DFT results

formula & space group & case & method & result & experimental value \\
\hline
B3Sb2As & Imm2 & - & PET-OMAD-S (machine-learned potential) & directionally averaged linear coefficient of thermal expansion (CTE) at 300 K 4.376 ppm/K; Gruneisen gamma at 300 K 0.758; C$_{p}$(300 K) 111.06 J/(mol K); standard entropy at 298.15 K 120.54 J/(mol K) & - \\
zinc-blende GaP & - & - & PET-OMAD-S (machine-learned potential) & directionally averaged linear coefficient of thermal expansion (CTE) at 300 K 4.700 ppm/K; Gruneisen gamma at 300 K 0.611; C$_{p}$(300 K) 44.02 J/(mol K); standard entropy at 298.15 K 54.34 J/(mol K) & linear thermal expansion coefficient = 4.7 10⁻⁶/K (298 K), Grüneisen parameter = 0.76 (high-temperature value, thermal expansion), heat capacity = 43.8 J/(mol K) (298 K), standard entropy = 51.4 J/(mol K) (zincblende, 298.15 K) \\
hexagonal TaB$_{2}$ & - & - & DFT (PBEsol) & standard entropy at 298.15 K 47.43 J/(mol K) & standard entropy = 44.4 J/(mol K) (298 K) \\
tetragonal CuBO$_{2}$ & I$\bar{4}$2d & - & r2SCAN, harmonic & band-edge frequency ratio f$_{upper}$/f$_{lower}$ of the first phononic bandgap calculated with r2SCAN (1 if no gap exists) 1; zero-point energy (r2SCAN) 92.5 meV atom⁻¹; r²SCAN-calculated S$_{vib}$ at 298 K 64.8 J/(mol K) & - \\
rhombohedral Rb$_{4}$BaBi$_{2}$ & R3m & element: Ba & PBEsol, harmonic & PBEsol first phonon gap edge ratio (upper/lower, 1 if gapless) 1; PBEsol zero-point energy 10.6 meV atom⁻¹; PBEsol vibrational entropy S$_{vib}$ at 298 K 422.8 J/(mol K); harmonic lattice specific heat at 298 K computed with the PBEsol functional 173.6 J/(mol K); average Ba vibrational frequency (PBEsol) 57 cm-1; PBEsol rms displacement of Ba along one axis at 298 K 0.194 Å & - \\
cubic Mg$_{4}$AgAu$_{3}$ & Im$\bar{3}$m & - & DFT (PBEsol) & directionally averaged linear coefficient of thermal expansion (CTE) at 300 K 19.29 ppm/K; Gruneisen gamma at 300 K 2.256; C$_{p}$(300 K) 197.84 J/(mol K); standard entropy at 298.15 K 315.36 J/(mol K) & - \\
Ti3Sb & Pm-3n & - & DFT (PBEsol) & wavenumber of the lowest-lying optical phonon at the Brillouin zone centre (negative if imaginary) 97.48 cm-1; directionally averaged linear coefficient of thermal expansion (CTE) at 300 K 9.490 ppm/K; Gruneisen gamma at 300 K 1.552; C$_{p}$(300 K) 99.48 J/(mol K); standard entropy at 298.15 K 130.76 J/(mol K) & - \\
trigonal AgPt & P$\bar{3}$m1 & - & PET-OMAD-S (machine-learned potential) & wavenumber of the lowest-lying optical phonon at the Brillouin zone centre (negative if imaginary) 42.99 cm-1; directionally averaged linear coefficient of thermal expansion (CTE) at 300 K 10.74 ppm/K; CTE perpendicular to c at 300 K 9.521 ppm/K; linear thermal expansivity along c at 300 K 13.17 ppm/K; Gruneisen gamma at 300 K 2.270; C$_{p}$(300 K) 49.38 J/(mol K) & - \\
Nb3AsTe3 & P63/m & - & r2SCAN, harmonic & r²SCAN-calculated S$_{vib}$ at 298 K 243.6 J/(mol K); lowest r2SCAN phonon frequency at zone-boundary points q = G/2 (negative if imaginary) 29 cm-1; highest Γ-point phonon frequency without LO-TO splitting (r2SCAN) 247 cm-1; avg. phonon freq. (DFT, r2SCAN) 157 cm-1; zero-point energy (r2SCAN) 29.1 meV atom⁻¹; frequency of the most unstable phonon mode from r2SCAN (negative, or 0 if all modes are stable) 0 cm-1 & - \\
tetragonal BaSmCuFeO$_{5}$ & P4mm & - & PBEsol, harmonic & PBEsol vibrational entropy S$_{vib}$ at 298 K 216.9 J/(mol K); lowest phonon frequency at cell-doubling q-points (PBEsol, negative if imaginary) 54 cm-1; PBEsol wavenumber of the highest mode at q = 0 with no LO-TO correction 591 cm-1; PBEsol mean phonon frequency ⟨ω⟩ 277 cm-1; PBEsol zero-point energy 51.5 meV atom⁻¹; PBEsol first phonon gap edge ratio (upper/lower, 1 if gapless) 1 & - \\
tetragonal Ti$_{4}$NiBe & P4/mmm & element: Be & PET-OMat, harmonic (on a structure that the potential relaxed and DFT didn't) & upper edge divided by lower edge of the lowest-frequency gap in the phonon spectrum computed with a machine-learning force field (1 without a gap) 1.27; MLIP zero-point energy E$_{ZPE}$ 41.4 meV atom⁻¹; vibrational contribution to the entropy at T = 298 K (ML potential) 167.4 J/(mol K); harmonic heat capacity at 298 K by a learned potential 133.8 J/(mol K); average vibrational frequency of Be from a machine-learning potential 388 cm-1; rms displacement of Be along one axis at 298 K from a machine-learned potential 0.112 Å & - \\
orthorhombic MgZrGe & Pnma & element: Ge & r2SCAN, harmonic, at constant volume & C$_{V}$(298 K) from r2SCAN harmonic phonons 69.0 J/(mol K) & - \\
rock-salt NbC & Fm-3m & element: Nb & r2SCAN, harmonic & band-edge frequency ratio f$_{upper}$/f$_{lower}$ of the first phononic bandgap calculated with r2SCAN (1 if no gap exists) 2.17; zero-point energy (r2SCAN) 69.8 meV atom⁻¹; r²SCAN-calculated S$_{vib}$ at 298 K 36.4 J/(mol K); C$_{V}$(298 K) from r2SCAN harmonic phonons 37.0 J/(mol K); centroid of the Nb-projected phonon DOS calculated with r2SCAN 184 cm-1; single-axis r.m.s. atomic displacement √⟨u²⟩ of Nb at T = 298 K (r2SCAN meta-GGA) 0.054 Å & standard entropy = 36.401 J/(mol K) (298 K), heat capacity = 36.9 J/(mol K) (300 K) \\
NaCl-type RbBr & - & - & DFT (PBE) & directionally averaged linear coefficient of thermal expansion (CTE) at 300 K 43.97 ppm/K; Gruneisen gamma at 300 K 1.653; C$_{p}$(300 K) 52.70 J/(mol K); standard entropy at 298.15 K 111.50 J/(mol K) & linear thermal expansion coefficient = 37 10⁻⁶/K (NaCl structure, 283 K, dilatometer), Grüneisen parameter = 1.43 (NaCl structure, 298 K, thermal expansion data), heat capacity = 52.84 J/(mol K) (298 K), standard entropy = 108.3 J/(mol K) (298.2 K, heat capacity integration) \\
SmPaN2 & R-3m & - & PBEsol, quasi-harmonic to first order, at constant pressure, with the electrons' part, if any & heat capacity at constant pressure at 300 K by PBEsol 88.4 J/(mol K) & - \\
zinc-blende ZnS & - & - & DFT (PBEsol) & directionally averaged linear coefficient of thermal expansion (CTE) at 300 K 6.282 ppm/K; Gruneisen gamma at 300 K 0.776; C$_{p}$(300 K) 45.10 J/(mol K); standard entropy at 298.15 K 58.58 J/(mol K) & linear thermal expansion coefficient = 6.5 10⁻⁶/K (zincblende, 298 K), Grüneisen parameter = -0.14 (zincblende, low-temperature limit, from thermal expansion), heat capacity = 46.12 J/(mol K) (sphalerite), standard entropy = 57.7 J/(mol K) (298 K, more stable of two crystalline forms) \\
hexagonal ScSiB & P$\bar{6}$m2 & - & PBEsol, quasi-harmonic to first order, at constant pressure & heat capacity at constant pressure at 300 K by PBEsol 57.0 J/(mol K) & - \\
rhombohedral KPd$_{3}$TlS$_{2}$ & R$\bar{3}$m & - & PET-OMAD, quasi-harmonic to first order, at constant pressure (on a structure that the potential relaxed and DFT didn't) & constant-pressure heat capacity at 300 K from a machine-learning potential 169.4 J/(mol K) & - \\
InSb-I & - & - & DFT (PBEsol) & directionally averaged linear coefficient of thermal expansion (CTE) at 300 K 5.277 ppm/K; Gruneisen gamma at 300 K 0.584; C$_{p}$(300 K) 48.50 J/(mol K); standard entropy at 298.15 K 88.80 J/(mol K) & linear thermal expansion coefficient = 5.04 10⁻⁶/K (I, single crystal, 300 K), Grüneisen parameter = 0.8, heat capacity = 49.2 J/(mol K), standard entropy = 86.2 J/(mol K) (zincblende, 298 K) \\
layered lithium cobaltate (LiCoO2) & R$\bar{3}$m & - & PET-OMAD, quasi-harmonic to first order, at constant pressure (on a structure that the potential relaxed and DFT didn't) & constant-pressure heat capacity at 300 K from a machine-learning potential 74.4 J/(mol K) & heat capacity = 71.56 J/(mol K) (298.15 K, adiabatic calorimetry) \\
wurtzite ZnSe & - & - & DFT (PBEsol) & wavenumber of the lowest-lying optical phonon at the Brillouin zone centre (negative if imaginary) 53.33 cm-1; directionally averaged linear coefficient of thermal expansion (CTE) at 300 K 7.193 ppm/K; CTE perpendicular to c at 300 K 7.383 ppm/K; linear thermal expansivity along c at 300 K 6.812 ppm/K; Gruneisen gamma at 300 K 0.799; C$_{p}$(300 K) 47.54 J/(mol K) & ZnSe (F-43m): linear thermal expansion coefficient = 7 10⁻⁶/K (300 K), linear thermal expansion coefficient = 7 10⁻⁶/K (298 K, approximate value), heat capacity = 49 J/(mol K) (polycrystal, CVD); ZnSe (cubic, F-43m): linear thermal expansion coefficient = 7 10⁻⁶/K; ZnSe (zincblende, F-43m): Grüneisen parameter = 0 (low-temperature limit, from thermal expansion) \\
trigonal ThOsBr & P$\bar{3}$m1 & - & PBEsol, harmonic, at constant volume & harmonic lattice specific heat at 298 K computed with the PBEsol functional 73.5 J/(mol K) & - \\
rhombohedral Co$_{2}$(CN$_{2}$)$_{3}$ & R$\bar{3}$c & - & r2SCAN, harmonic & band-edge frequency ratio f$_{upper}$/f$_{lower}$ of the first phononic bandgap calculated with r2SCAN (1 if no gap exists) 1.02; zero-point energy (r2SCAN) 120.8 meV atom⁻¹; r²SCAN-calculated S$_{vib}$ at 298 K 129 J/(mol K) & - \\
tetragonal Ti$_{3}$NiH & P4$_{2}$/mmc & element: H & a learned potential, harmonic, on a structure that the potential relaxed and DFT didn't & upper edge divided by lower edge of the lowest-frequency gap in the phonon spectrum computed with a machine-learning force field (1 without a gap) 3.36; MLIP zero-point energy E$_{ZPE}$ 79.0 meV atom⁻¹; vibrational contribution to the entropy at T = 298 K (ML potential) 128.0 J/(mol K); average vibrational frequency of H from a machine-learning potential 1398 cm-1 & - \\
B2 YTl & - & - & r2SCAN, harmonic, at constant volume & C$_{V}$(298 K) from r2SCAN harmonic phonons 49.0 J/(mol K) & - \\
rock-salt SnSe & Fm-3m & - & DFT-LDA & directionally averaged linear coefficient of thermal expansion (CTE) at 300 K 18.19 ppm/K; Gruneisen gamma at 300 K 2.070; C$_{p}$(300 K) 50.60 J/(mol K); standard entropy at 298.15 K 91.98 J/(mol K) & SnSe (Pnma): standard entropy = 86.2 J/(mol K) (298 K); SnSe (orthorhombic, Pnma): heat capacity = 12.7 cal/(mol K) (300 K) \\
LaOs4As12 & Im-3 & - & PBEsol, quasi-harmonic to first order, at constant pressure, with the electrons' part, if any & heat capacity at constant pressure at 300 K by PBEsol 406 J/(mol K) & - \\
rhombohedral Na$_{2}$Mn$_{3}$F$_{12}$ & R$\bar{3}$ & - & PET-OMat, harmonic, on a structure that the potential relaxed and DFT didn't & upper edge divided by lower edge of the lowest-frequency gap in the phonon spectrum computed with a machine-learning force field (1 without a gap) 1.27; MLIP zero-point energy E$_{ZPE}$ 51.8 meV atom⁻¹; vibrational contribution to the entropy at T = 298 K (ML potential) 413 J/(mol K) & - \\
delafossite CuScO2 & R-3m & - & DFT (PBEsol) & Gruneisen gamma at 300 K 0.353; C$_{p}$(300 K) 78.80 J/(mol K); standard entropy at 298.15 K 89.68 J/(mol K) & - \\
B1 LiCl & - & - & DFT (PBEsol) & directionally averaged linear coefficient of thermal expansion (CTE) at 300 K 41.71 ppm/K; Gruneisen gamma at 300 K 1.873; C$_{p}$(300 K) 49.12 J/(mol K); standard entropy at 298.15 K 57.66 J/(mol K) & linear thermal expansion coefficient = 46 10⁻⁶/K (literature value), Grüneisen parameter = 1.82, heat capacity = 48 J/(mol K) (298.15 K, evaluated compilation), standard entropy = 59.29 J/(mol K) (NaCl type, 298 K) \\
bcc Ta & - & - & DFT (PBEsol) & directionally averaged linear coefficient of thermal expansion (CTE) at 300 K 6.552 ppm/K; Gruneisen gamma at 300 K 1.714; C$_{p}$(300 K) 25.42 J/(mol K); standard entropy at 298.15 K 41.24 J/(mol K) & linear thermal expansion coefficient = 6.5 10⁻⁶/K (body-centered cubic), Grüneisen parameter = 1.75 (293 K, from expansion), heat capacity = 25.3 J/(mol K) (273 to 373 K, mean over range), standard entropy = 41.5 J/(mol K) (298 K) \\
cubic CuSe & F$\bar{4}$3m & - & PBEsol, quasi-harmonic to first order, at constant pressure & heat capacity at constant pressure at 300 K by PBEsol 48.6 J/(mol K) & CuSe (α, P63/mmc): heat capacity = 50.3 J/(mol K) (298 K) \\